Calculated properties

β-potassium chromate / HSE06 / ion-clamped dielectric constant: 2.64 / n: 1.62 / refractive index anisotropy (Δn): 0.018 / R (below E_g): 0.057 / electronic polarizability: 9.75 Å³ per formula unit [observed: refractive index = 1.722 (tarapacaite, α, orthorhombic, single crystal, at 589 nm)]
gadolinium tungstate (#60) / HSE06 / ion-clamped dielectric constant: 2.59 / n: 1.61 / refractive index anisotropy (Δn): 0.019 / R (below E_g): 0.054 / electronic polarizability: 30.7 Å³ per formula unit
CuYCaTe2S (#63) / HSE06 / ion-clamped dielectric constant: 7.92 / n: 2.81 / refractive index anisotropy (Δn): 0.075 / R (below E_g): 0.226 / electronic polarizability: 25.2 Å³ per formula unit
CdK6Te4 (#186) / r²SCAN and r²SCAN+rVV10 / ion-clamped dielectric constant: 3.95 / ionic contribution to the dielectric constant: 3.14 / n: 1.99 / refractive index anisotropy (Δn): 0.039 / R (below E_g): 0.109 / electronic polarizability: 51.2 Å³ per formula unit
Sr(SCN)2 (C2/c) / r2SCAN / ion-clamped dielectric constant: 3.24 / ionic contribution to the dielectric constant: 3.16 / n: 1.80 / refractive index anisotropy (Δn): 0.302 / R (below E_g): 0.082 / electronic polarizability: 13.7 Å³ per formula unit
ScPO4·2H2O (P21/c) / r2SCAN / ion-clamped dielectric constant: 2.63 / ionic contribution to the dielectric constant: 3.86 / n: 1.62 / refractive index anisotropy (Δn): 0.038 / R (below E_g): 0.056 / electronic polarizability: 10.4 Å³ per formula unit [observed: refractive index = 1.59 (kolbeckite, at 589 nm)]
Co2GeO3 (#2) / r²SCAN+U and HSE06 / ion-clamped dielectric constant: 5.04 / ionic contribution to the dielectric constant: 6.13 / n: 2.24 / refractive index anisotropy (Δn): 0.274 / R (below E_g): 0.147 / electronic polarizability: 10.3 Å³ per formula unit
CdC10N2H8Br2 (#65) / HSE06 / ion-clamped dielectric constant: 3.17 / n: 1.78 / refractive index anisotropy (Δn): 0.322 / R (below E_g): 0.079 / electronic polarizability: 28.2 Å³ per formula unit
Co3Ag2F8 (#12) / HSE06 / ion-clamped dielectric constant: 2.47 / n: 1.57 / refractive index anisotropy (Δn): 0.034 / R (below E_g): 0.049 / electronic polarizability: 14.3 Å³ per formula unit
C6H12K2MnN8O16 (P-1) / r²SCAN+U+rVV10 and HSE06 / ion-clamped dielectric constant: 2.76 / ionic contribution to the dielectric constant: 2.47 / n: 1.66 / refractive index anisotropy (Δn): 0.403 / R (below E_g): 0.062 / electronic polarizability: 40.7 Å³ per formula unit
jalpaite (CuAg3S2) / r2SCAN (remark: has imaginary modes) / ion-clamped dielectric constant: 9.86 / n: 3.14 / refractive index anisotropy (Δn): 0.011 / R (below E_g): 0.267 / electronic polarizability: 19.6 Å³ per formula unit / highest polar LO phonon frequency: 380 cm^-1
zinc-blende InAs (F-43m) / HSEsol / ion-clamped dielectric constant: 12.1 [observed: electronic permittivity = 12.37]
AlAg2BO4 (#82) / HSE06 / ion-clamped dielectric constant: 3.85 / n: 1.96 / refractive index anisotropy (Δn): 0.015 / R (below E_g): 0.106 / electronic polarizability: 10.1 Å³ per formula unit
monoclinic FeAsO4 (P21/c) / r²SCAN+U and HSE06 / ion-clamped dielectric constant: 3.71 / ionic contribution to the dielectric constant: 5.92 / n: 1.93 / refractive index anisotropy (Δn): 0.041 / R (below E_g): 0.100 / electronic polarizability: 8.53 Å³ per formula unit
BiNb3O9 (Pc) / HSE06 / ion-clamped dielectric constant: 5.12 / lowest zone-centre optical mode frequency: 50 cm^-1 / highest optical phonon frequency for q → 0 including the nonanalytic term: 976 cm^-1
TiSc2O5 (#36) / r2SCAN / ion-clamped dielectric constant: 4.39 / lowest zone-centre optical mode frequency: 114 cm^-1 / highest optical phonon frequency for q → 0 including the nonanalytic term: 858 cm^-1 / mean polar phonon frequency: 269 cm^-1
AlCd2AgS4 (#121) / r2SCAN / ion-clamped dielectric constant: 5.34 / ionic contribution to the dielectric constant: 3.18 / n: 2.31 / refractive index anisotropy (Δn): 0.038 / R (below E_g): 0.157 / electronic polarizability: 26.3 Å³ per formula unit
RbH5P2O8 (C2/c) / HSE06 / ion-clamped dielectric constant: 2.18 / n: 1.48 / refractive index anisotropy (Δn): 0.057 / R (below E_g): 0.037 / electronic polarizability: 12.6 Å³ per formula unit
Ti2CaBaO6 (#38) / HSE06 / ion-clamped dielectric constant: 4.45 / n: 2.11 / refractive index anisotropy (Δn): 0.100 / R (below E_g): 0.127 / electronic polarizability: 16.3 Å³ per formula unit
GeWF6 (R-3) / r²SCAN+U and HSE06 (remark: has imaginary modes) / ion-clamped dielectric constant: 2.78 / ionic contribution to the dielectric constant: 31.1 / n: 1.67 / refractive index anisotropy (Δn): 0.057 / R (below E_g): 0.063 / electronic polarizability: 10.7 Å³ per formula unit
Al2GeSe (#122) / r2SCAN / ion-clamped dielectric constant: 9.23 / ionic contribution to the dielectric constant: 2.95 / n: 3.04 / refractive index anisotropy (Δn): 0.057 / R (below E_g): 0.255 / electronic polarizability: 16.6 Å³ per formula unit
Rb2Li14Pb3O14 (Immm) / r2SCAN / ion-clamped dielectric constant: 3.47 / ionic contribution to the dielectric constant: 7.56 / n: 1.86 / refractive index anisotropy (Δn): 0.066 / R (below E_g): 0.091 / electronic polarizability: 40.0 Å³ per formula unit
CuBiSrS3 (#62) / r2SCAN / ion-clamped dielectric constant: 8.42 / ionic contribution to the dielectric constant: 30.8 / n: 2.90 / refractive index anisotropy (Δn): 0.085 / R (below E_g): 0.238 / electronic polarizability: 22.9 Å³ per formula unit
MgBa3GeN4 (#52) / HSE06 / ion-clamped dielectric constant: 5.65 / n: 2.38 / refractive index anisotropy (Δn): 0.034 / R (below E_g): 0.166 / electronic polarizability: 24.2 Å³ per formula unit
Tl-1212 Cu2YBa2TlO7 / r²SCAN and HSE06 (remark: has imaginary modes) / ion-clamped dielectric constant: 4.95 / n: 2.23 / refractive index anisotropy (Δn): 0.098 / R (below E_g): 0.144 / electronic polarizability: 25.2 Å³ per formula unit / highest polar LO phonon frequency: 656 cm^-1
CuLaBaO4 (#107) / r²SCAN and HSE06 / ion-clamped dielectric constant: 7.46 / ionic contribution to the dielectric constant: 17.6 / n: 2.73 / refractive index anisotropy (Δn): 0.135 / R (below E_g): 0.215 / electronic polarizability: 16.0 Å³ per formula unit
Cu2SiS3 (#44) / HSE06 / ion-clamped dielectric constant: 6.77 / n: 2.60 / refractive index anisotropy (Δn): 0.046 / R (below E_g): 0.198 / electronic polarizability: 16.4 Å³ per formula unit
Zn2TeS (#8) / r2SCAN / ion-clamped dielectric constant: 6.77 / ionic contribution to the dielectric constant: 3.25 / n: 2.60 / refractive index anisotropy (Δn): 0.019 / R (below E_g): 0.198 / electronic polarizability: 14.9 Å³ per formula unit
potassium tetraselenoantimonate (#161) / HSE06 / ion-clamped dielectric constant: 4.27 / n: 2.07 / refractive index anisotropy (Δn): 0.019 / R (below E_g): 0.121 / electronic polarizability: 31.3 Å³ per formula unit
Y2GeTe4 (C2/m) / HSE06 / ion-clamped dielectric constant: 11.3 / n: 3.36 / refractive index anisotropy (Δn): 0.324 / R (below E_g): 0.293 / electronic polarizability: 42.2 Å³ per formula unit
NaCl-type lithium bromide / LDA / ion-clamped dielectric constant: 3.69 [observed: electronic permittivity = 3.16]
BaCrP2O8 (#147) / r²SCAN+U and HSE06 / ion-clamped dielectric constant: 3.68 / ionic contribution to the dielectric constant: 8.89 / n: 1.92 / refractive index anisotropy (Δn): 0.085 / R (below E_g): 0.099 / electronic polarizability: 17.3 Å³ per formula unit